{"formula": "ZrRe2 (C14, P63/mmc, Z = 4)", "source": "lab-measured", "unit cell volume [Å³]": 209}
{"formula": "Cu3Au (L1_2, Pm-3m, 4 atoms per cell, ordered)", "source": "lab-measured", "unit cell volume [Å³]": 52.62}
{"formula": "ErGeLi (Fe2P type, P-62m, Z = 3)", "source": "lab-measured", "unit cell volume [Å³]": 169}
{"formula": "Sm(OH)3 (hexagonal, P63/m, 14 atoms per cell)", "source": "lab-measured", "unit cell volume [Å³]": 128.2}
{"formula": "C9H10NS (P-1, 42 atoms per cell, 298 K, diffraction)", "source": "lab-measured", "unit cell volume [Å³]": 421.9}
{"formula": "YMnSi (P4/nmm, Z = 2, powder X-ray diffraction)", "source": "lab-measured", "unit cell volume [Å³]": 113.2}
{"formula": "MnSb (NiAs type, P63/mmc, 4 atoms per cell, 298 K)", "source": "lab-measured", "unit cell volume [Å³]": 86.21}
{"formula": "LiSnAu (P63/mmc, 6 atoms per cell, diffraction)", "source": "lab-measured", "unit cell volume [Å³]": 114.1}
{"formula": "H6C3O2 (Pnma, Z = 4, 110 K, diffraction)", "source": "lab-measured", "unit cell volume [Å³]": 384.8}
{"formula": "MgSnB2O6 (R-3, hexagonal axes, 30 atoms per cell, diffraction)", "source": "lab-measured", "unit cell volume [Å³]": 286.5}
{"formula": "TlAgSe (Pnma, 12 atoms per cell, diffraction)", "source": "lab-measured", "unit cell volume [Å³]": 301.3}
{"formula": "SnPt (P63/mmc, Z = 2, diffraction)", "source": "lab-measured", "unit cell volume [Å³]": 79.14}